Calculated properties

Compound, Symmetry, Case, Theory, Remark, Result, experiment
TiWC, P3m1, -, DFT (PBEsol), -, "single-crystal elastic constant C13 134.1 GPa; single-crystal elastic constant C33 485.4 GPa; single-crystal elastic constant C44 103.6 GPa; direction-averaged Drude plasma frequency 1.719 eV; ħω_p,ab 1.604 eV; c-axis Drude plasma frequency 1.928 eV", -
intermetallic Lu2Rh, I4/mmm, -, r2SCAN meta-GGA, -, mass density 10.91 g/cm3; formation energy ΔEcp relative to the most competing phases 100 meV per atom; cohesion energy 5.33 eV atom⁻¹; electronic DOS g(EF) 0.89 per eV per atom, -
titanium silicide (Ti3Si), Pm-3n, -, PBEsol with the coupling to phonons, -, electronic heat capacity coefficient γel 30.85 mJ/(mol K²), -
MnS2, Pa-3, "(001) surface, 5.4 Å film", DFT (PBE), -, surface ionisation energy 4.67 eV, -
Li3Sb, Fm-3m, -, DFT (PBEsol), -, volume per atom 17.1 Å3/atom, volume 17.64 Å³/atom (diffraction)
Ca5Au4Te3, P-3m1, -, r2SCAN+rVV10, -, width of the transparency window above the lowest plasmon 0.00 eV; width of the spectral range with hyperbolic behavior 0.35 eV; C* 16; perceptual lightness L* 62; redness (a*) 12; yellowness (b*) 11, -
LaB2C6, Pmmm, -, r2SCAN meta-GGA, -, net magnetic moment μ 0.00 Bohr magnetons per atom, -
cesium uranium tantalum oxide (CsUTaO6), Imma, temperature: 1200, "PET-OMat corrected by r2SCAN, by classical dynamics at 300 K", -, linear thermal expansion coefficient at 300 K from molecular dynamics with a DFT-corrected potential 5.4 ppm/°C, -
hafnium niobium silicide (HfNbSi), P3m1, -, revPBE, -, density of states within about 0.2 eV of the Fermi energy 0.611 states/eV per atom; Fermi-surface average of vF 4.498 10⁵ m/s, -
face-centered cubic titanium, -, -, DFT (PBEsol), -, resistivity ρ at 300 K 36.1 μΩ·cm, "Ti (α, hcp, P63/mmc): resistivity 42 μΩ cm (293 K)"
Mg2CoMoO6, R3, -, "a learned potential, at 300 K with vibrations, on a structure that the potential relaxed and DFT didn't", -, V(300 K) from an ML potential including phonons 10.57 Å3/atom, -
A15 trivanadium silicide, Pm-3n, -, PET-OMAD-S (machine-learned potential), -, softest optical mode frequency at q = 0 (negative if unstable) 188.2 cm-1, -
Ca3CrN3H, P63/m, -, r2SCAN+rVV10, -, E_f -1.11 eV atom⁻¹, -
(P4N4Br8)(BrCl)2, P-1, -, HSE06 hybrid DFT, -, computed smallest direct gap 3.90 eV, -
Fe2SbO6, Cm, -, r2SCAN meta-GGA, -, net magnetic moment μ 0.00 Bohr magnetons per atom, -
intermetallic HfZn3, Fm-3m, -, DFT (PBEsol), -, resistivity ρ at 300 K 21.4 μΩ·cm, -
RhAsTe, Pmn21, -, the RPA on formation and cohesion (on PBEsol's orbitals), -, RPA-calculated E_form -0.53 eV atom⁻¹; cohesive energy E_coh from ACFDT-RPA 3.99 eV atom⁻¹, -
yttrium gallium germanide (Y4GaGe3), Pmm2, -, r2SCAN meta-GGA, -, mass density 5.81 g/cm3; formation energy ΔEcp relative to the most competing phases 10 meV per atom; cohesion energy 4.81 eV atom⁻¹; electronic DOS g(EF) 0.52 per eV per atom, -
lithium hydrogen sulfide (LiHS), P4/nmm, (103) slab, r2SCAN+rVV10, -, E_surf 0.20 J m⁻², -
lutetium indium hafnium oxide (Lu2In2Hf3O12), P-1, -, r2SCAN meta-GGA, -, volume per atom 12.5 Å3/atom, -
indium(III) phosphide (InP), -, -, DFT-LDA, -, computed minimum vertical band gap 0.593 eV, "band gap 1.34 eV (zinc blende, 300 K)"
Na2PtH4, P4/mmm, -, HSE06 hybrid DFT, -, net magnetic moment μ 0.00 Bohr magnetons per atom, -
hcp lanthanum, -, -, DFT (PBE), doubtful, Fermi-surface average of vF 2.821 10⁵ m/s, -
cesium hexafluorogermanate (Cs2GeF6), Fm-3m, -, HSE06 hybrid DFT, -, E_f -2.89 eV atom⁻¹, -